DFT-PBE gives RhIrAl2 (P4/mmm, tetragonal) a Debye temperature from elastic constants of 417.8 K. DFT-PBEsol gives TiRhAl2 (P4/mmm, tetragonal) a Debye temperature from elastic constants of 467.9 K. DFT-PBEsol predicts that TaRuCo2 (P4/mmm, tetragonal) has a Debye temperature from elastic constants of 463.9 K. PET-OMAD-S (machine-learned potential) gives MgZnHgTe3 (Imm2) a Debye temperature from elastic constants of 162.3 K. In experiments on SrSi2 (P4332), the Debye temperature is 380 K (polycrystal, from elastic constants, quoted from Hashimoto et al.). DFT (r2SCAN) gives strontium disilicide (P-3m1, trigonal) a Debye temperature from elastic constants of 389.9 K. DFT-PBEsol predicts that AlB2-type yttrium diboride has a Debye temperature from elastic constants of 799.7 K. DFT-PBEsol predicts that TaWTi2 (Fm-3m, cubic) has a Debye temperature from elastic constants of 235.8 K. Experiment gives ZnSe (cubic, F-43m) a Debye temperature of 273 K (300 K). DFT-PBEsol gives zinc(II) selenide (Cmc2_1, orthorhombic) a Debye temperature from elastic constants of 271.2 K. PBE+D3(BJ) gives BaAlSi (P-6m2, hexagonal) (cell parameters taken from BaAlGe) a Debye temperature from elastic constants of 337.8 K. DFT-PBEsol gives InCu2Sb (P-6m2, hexagonal) a Debye temperature from elastic constants of 281.1 K. DFT-PBEsol predicts that KO3Br (R3m, rhombohedral) has a Debye temperature from elastic constants of 270.1 K. DFT-PBEsol gives ZrTaGe2 (P4/mmm, tetragonal) a Debye temperature from elastic constants of 319.6 K. In experiments on Ti (P63/mmc), the Debye temperature is 420 K (low-temperature value). DFT-PBE predicts that alpha-Ti (P63/mmc) has a Debye temperature from elastic constants of 404.7 K. PET-OMAD-S (machine-learned potential) gives ScAl3N4 (Cm, monoclinic) a Debye temperature from elastic constants of 715.6 K. DFT-PBEsol predicts that TaNbC2 (P4/mmm) (1 + 1 superlattice) has a Debye temperature from elastic constants of 640.2 K. DFT-PBEsol predicts that NbRuNiAl (P4mm) has a Debye temperature from elastic constants of 389.6 K.